DFT results

With HSE06 hybrid DFT, we obtain for Hf₂InGa [P4/mmm] (remark: without LO-TO splitting) a highest phonon wavenumber at q = 0 (without LO–TO splitting) of 204 cm^-1.
With r2SCAN+U, we obtain for Sr3NiNb2O9 [P-3m1] (remark: without LO-TO splitting) a highest phonon wavenumber at q = 0 (without LO–TO splitting) of 851 cm^-1.
When InAs (P63mc) is measured, the highest zone-centre phonon is 217.2 cm⁻¹ (nanostructure, 78 K, Raman scattering). Calculations on wurtzite InAs [P6₃mc] with DFT (PBEsol) (remark: without LO-TO splitting) yield a highest phonon wavenumber at q = 0 (without LO–TO splitting) of 211 cm^-1.
With HSE06 hybrid DFT, we obtain for Ga₄C₃ [R3̄m] ((0001) biaxial strain, ε = -0.8%) (remark: without LO-TO splitting) a highest phonon wavenumber at q = 0 (without LO–TO splitting) of 699 cm^-1.